formula, symmetry, case, method, volume [Å³/atom], measured
PdGaF6, P-1, -, DFT (r2SCAN), 12.1, -
LuSe₅, "Cmcm, no. 63", -, r2SCAN+D3(BJ), 26.7, -
KHClI, Pm, at 2 GPa, PBEsol+D3(BJ), 24.9, -
Co2NiAl, P4/mmm, -, revTPSS, 11.0, -
MgY₂, "I4/mmm, no. 139", +2.25% (100) biaxial strain, r2SCAN+SOC, 30.4, -
Mg₀.₂₅Sc₀.₇₅B₂, "P6/mmm, no. 191", randomly mixed alloy, DFT (r2SCAN), 9.9, -
Ga3AlO6, R-3, -, DFT (r2SCAN), 9.3, -
Cs₂HfCl₂I₄, "C2/m, no. 12", -, DFT (LDA), 35.2, -
Ta2Cr4Zn3N3, C2/c, -, DFT (r2SCAN), 11.6, -
C₅Sn₃, "R3m, no. 160", -, N12, 13.5, -
BaSr₂CaSe₄, "Cmmm, no. 65", -, SCAN+rVV10, 30.7, -
Si₂CN₄, "Aea2, no. 41", +1% strain applied along the [010] axis, r2SCAN+rVV10, 13.1, -
YbCd₆, "I23, no. 197", -, PBE0, 23.3, volume = 22.76 Å³/atom (diffraction)
SrCdOS, P63mc, -, DFT (r2SCAN), 21.6, -
Ba₃BiZr₂O₉, "P3̄m1, no. 164", -, DFT (r2SCAN), 15.5, -
Ca₅Ga₄Pb, "P4/mmm, no. 123", -, r2SCAN+rVV10, 25.0, -